Simulation summary

formula & space group & case & functional & result & expt. \\
\hline
CuAl3As2Te2 & P-4m2 & - & PBEsol & heat of formation -0.35 eV/atom & - \\
cubic barium vanadium trisulfide & Pm$\bar{3}$m & under 4 GPa pressure & PBEsol & V/N 19.6 Å³/atom & BaVS3 (P63/mmc) at ambient pressure: volume = 22.06 Å³/atom (diffraction) \\
Sr2ScRhO6 & Fm-3m & - & r2SCAN & relative change in magnetic moment per unit volumetric strain, (dM/M)/(dV/V) 0.09; bulk modulus B 165 GPa & - \\
monoclinic scandium selenide ScSe$_{2}$ & C2/m & - & r2SCAN & hull distance 58 meV per atom; cohesive energy of the solid 4.61 eV/atom; mass per unit volume 4.59 g/cm3 & - \\
cubic strontium zinc titanium oxide Sr$_{4}$ZnTi$_{3}$O$_{12}$ & Im$\bar{3}$m & - & r2SCAN & stiffness coefficient c$_{11}$ 280 GPa; stiffness coefficient c$_{12}$ 95.6 GPa; stiffness coefficient c$_{44}$ 87.5 GPa & - \\
tetragonal magnesium silver tin sulfide MgAg$_{2}$SnS$_{4}$ & P$\bar{4}$2m & - & r2SCAN & lattice constant a 5.652 angstrom; unit cell dimension c 5.978 angstrom; mass per unit volume 4.235 g/cm3; mean nearest-neighbour (NN) spacing 2.459 angstrom & - \\
MoSe$_{2}$(0001) (P6$_{3}$/mmc) with a Ge$_{2}$Sb$_{2}$Te$_{5}$(0001) (P$\bar{3}$m1) overlayer & - & - & r2SCAN+rVV10 & work per unit area to separate the interface into two free surfaces 0.273 J/m2; shortest interatomic distance across the interface 3.64 angstrom; interface dipole potential -0.0442 eV & - \\
monoclinic C$_{17}$H$_{13}$ClO$_{2}$ & P2$_{1}$ & - & r2SCAN+rVV10 & C–H nearest-neighbor distance 1.08 angstrom; shortest C–C distance 1.33 angstrom; C–O nearest-neighbor distance 1.41 angstrom; C–Cl nearest-neighbor distance 1.74 angstrom & - \\